Boron
Electron affinity: 0.28 eV

Cobalt
Electron affinity: 0.66 eV

Rubidium
Electron affinity: 0.49 eV

Ruthenium
Electron affinity: 1.05 eV

Titanium
Electron affinity: 0.076 eV

Cesium
Electron affinity: 0.47 eV

Carbon
Electron affinity: 1.26 eV

Silicon
Electron affinity: 1.39 eV

Europium
Electron affinity: 0.12 eV

Cerium
Electron affinity: 0.60 eV